compound	symmetry	system	functional	remark	result	measured
tetragonal intermetallic Zr$_{4}$PtZn	I422	-	DFT (r2SCAN)	-	intraband plasma frequency 3.11 eV; √⟨v_F²⟩ 2.95 ×10⁵ m/s; interconnect figure of merit ρλ 16.1 ×10⁻¹⁶ Ω m²; minimum plasma energy ħω_p 2.61 eV; highest plasma frequency ω$_{p}$ in any direction 3.92 eV; product of resistivity and electron mean free path along the most favourable axis 10.9 ×10⁻¹⁶ Ω m²	-
hexagonal calcium vanadium oxide Ca$_{5}$V$_{3}$O$_{13}$	P6$_{3}$/m	-	hybrid DFT (HSE06)	-	calculated lowest direct bandgap 3.43 eV	-
monoclinic Ta$_{2}$O$_{5}$ (ditantalum pentoxide)	C2/m	-	DFT (r2SCAN)	-	B/G 2.63; longitudinal sound velocity 4.15 km s⁻¹; shear wave velocity 2.09 km s⁻¹; mean acoustic wave velocity 2.34 km s⁻¹; Debye temperature (Θ$_{D}$) 268 K; amorphous limit of the lattice thermal conductivity 0.69 W/(m K)	Ta2O5 (phase not stated): longitudinal speed of sound 4.8 km/s (textured sputtered film, surface acoustic waves), transverse speed of sound 2.6 km/s (textured sputtered film, surface acoustic waves)
tetragonal gold silicide Au$_{4}$Si	I-42m	(110) facet, 12.0 Å film	HSEsol	-	calculated energy gap 0.0 eV	-
orthorhombic silver magnesium tin selenide AgMgSnSe$_{4}$	Imma	-	r2SCAN+rVV10	-	average net Bader charge per Ag atom 0.43 e; average net Bader charge per Mg atom 1.67 e; average net Bader charge per Sn atom 1.35 e; average net Bader charge per Se atom -0.86 e	-
Ta$_{2}$N(11-2-1) on a CdSnAs$_{2}$(110) substrate	-	-	r2SCAN+rVV10	this method failed a lab check: work of separation	interfacial work of separation 2.39 J/m²	-
Bi(01-12) on a Ta$_{2}$O$_{5}$(100) substrate	-	-	r2SCAN+rVV10 with HSE06 band edges	this method failed a lab check: a barrier's change between two metals on one substrate	barrier height Φ$_{Bn}$ 0.305 eV; barrier height Φ$_{Bp}$ 4.38 eV	-
monoclinic Cl8 Na1 Sb1 Sn2	P2/m	-	r2SCAN+rVV10	-	E above hull 63 meV per atom; cohesive energy of the solid 3.05 eV atom⁻¹; crystal density 3.21 g/cm^3; E$_{form}$ (SOC) -1.265 eV atom⁻¹	-
Mg2Cu3Zn	R-3m	-	DFT (r2SCAN)	-	crystal density 5.84 g/cm^3; formation energy with respect to competing phases -6 meV per atom; cohesive energy of the solid 2.94 eV atom⁻¹; density of states at the Fermi level 0.36 per eV per atom	-
orthorhombic niobium vanadium boride Nb$_{2}$V$_{3}$B$_{6}$	Cmmm	-	DFT (r2SCAN)	-	electronic density of states at the Fermi level N(E$_{F}$) 0.35 per eV per atom	-
Sc2Rh4ZnGa	P4/mmm	neutral Sc-on-Ga antisite, 32-atom cell	hybrid DFT (HSE06)	-	DOS within ~0.4 eV of E$_{F}$ 0.243 states/eV per atom	-
orthorhombic ordered Ga$_{0.6}$Al$_{0.4}$P$_{0.8}$Sb$_{0.2}$	Imm2	+4.5% biaxial strain in the (001) plane, other dimensions held	DFT (PBEsol)	-	calculated energy gap 0.6 eV	-
cubic intermetallic Ta$_{2}$NbRe	Fm-3m	-	PBEsol+DMFT	-	maximum long-time d-shell magnetic moment in the paramagnetic phase 0.120 μB; maximum equal-time d-shell moment 1.720 μB; quasiparticle mass enhancement 1.053	-
hexagonal C1 F1 O3 Tl3	P6$_{3}$/m	(10-11) facet	band alignment in G0W0 (on r2SCAN's bands)	-	G0W0 ionization potential of the most stable surface 6.79 eV; electron affinity χ of the lowest-energy surface from G_0W_0 2.40 eV	-
trigonal intermetallic Sr$_{2}$PdZn$_{6}$	P-3m1	-	DFT (r2SCAN)	-	ε$_{2}$^inter(0.5 eV) 105; ε$_{2}$^inter(0.75 eV) 55; ε$_{2}$^inter(1 eV) 41; ε$_{2}$^inter(1.25 eV) 34; ε$_{2}$^inter(1.5 eV) 28; ε$_{2}$^inter(2 eV) 16	-
Rb3Cu2FeCl9	P-3m1	-	r2SCAN+U	-	E$_{f}$ -1.4 eV atom⁻¹	-
HfSi–InGaAs$_{2}$(001) interface	-	-	DFT (r2SCAN)	-	γ$_{int}$ 0.660 J/m²	-
Pt3In2Bi	Cmcm	-	DFT (r2SCAN)	-	shear modulus μ 37.4 GPa; tensile modulus 102 GPa; transverse contraction ratio 0.37; crystal density 13.4 g/cm^3; incompressibility K 126 GPa; universal elastic anisotropy index 2.3	-
cubic intermetallic HfZrRuIr	F-43m	-	DFT (r2SCAN)	-	saturation magnetisation μ_0M_s 0.11 T; degree of spin polarisation at the Fermi energy 51 %	-
InGaCrF6	C2	at 300 K	r2SCAN+U	-	κ$_{lat}$ (a axis) 0.82 W/(m K); phonon thermal conductivity along b 0.94 W/(m K); lattice thermal conductivity κ$_{l}$ in the c direction 0.46 W/(m K)	-
rhombohedral ordered MgSe$_{0.75}$S$_{0.25}$	R3m	-	r2SCAN+rVV10	-	E above hull 39 meV per atom; cohesive energy of the solid 3.80 eV atom⁻¹; crystal density 3.03 g/cm^3	-
PtZn–3C-SiC(100) interface	-	-	DFT (r2SCAN)	-	γ$_{int}$ 1.19 J/m²	-
trigonal calcium tin telluride CaSn$_{2}$Te$_{3}$	P-3m1	-	WC	-	conduction-band effective mass 0.15 m₀	-
orthorhombic I1 N1 Zn2	Pnma	electron transport	HSE06 + SOC	-	Seebeck coefficient (1e+18 cm⁻³ doping, 900 K) -434 μV K⁻¹; Seebeck coefficient (1e+19 cm⁻³ doping, 900 K) -241 μV K⁻¹; Seebeck coefficient (1e+20 cm⁻³ doping, 900 K) -88 μV K⁻¹	-
monoclinic strontium silver fluoride SrAg$_{3}$F$_{6}$	P2$_{1}$/c	-	DFT (r2SCAN)	-	volume 16 A^3/atom	-
Ni2PdO4	Cmmm	-	r2SCAN+U	-	phonon free energy F$_{ph}$(50 K) 68 meV per atom; phonon free energy F$_{ph}$(100 K) 67 meV per atom; phonon free energy F$_{ph}$(200 K) 59 meV per atom; phonon free energy F$_{ph}$(298 K) 45 meV per atom; phonon free energy F$_{ph}$(600 K) -35 meV per atom; phonon free energy F$_{ph}$(1000 K) -197 meV per atom	-
gamma-Ge3N4	Fd-3m	-	SevenNet-0 (machine-learned potential)	-	volume 10 A^3/atom	-
Ho2InGe2	P4/mbm	-	DFT (r2SCAN)	-	Ho 5d partial density of states at the Fermi level per eV per Ho atom 0.52; In 5s partial density of states at the Fermi level per eV per In atom 0.25; In 5p partial density of states at the Fermi level per eV per In atom 0.22; Ge 4s partial density of states at the Fermi level per eV per Ge atom 0.069; Ge 4p partial density of states at the Fermi level per eV per Ge atom 0.21	-
monoclinic intermetallic MnCu$_{5}$Au$_{6}$	P2/m	-	DFT (r2SCAN)	-	d$_{NN}$(Cu–Au) 2.68 Å; d$_{NN}$(Mn–Au) 2.72 Å	-
galena (PbS)	Fm-3m	-	DFT (PBEsol)	-	volume 26 A^3/atom	volume 26.06 Å³/atom (250 K, diffraction)
hexagonal copper(II) sulphide	-	-	DFT (r2SCAN)	-	E$_{f}$ -0.3 eV atom⁻¹	formation enthalpy -53.1 kJ/mol (covellite, 298.15 K)
Mg₂FeMoO₆	P1, no. 1	-	hybrid DFT (HSE06)	-	maximum absolute site-projected moment within Fe spheres 3.35 μB	-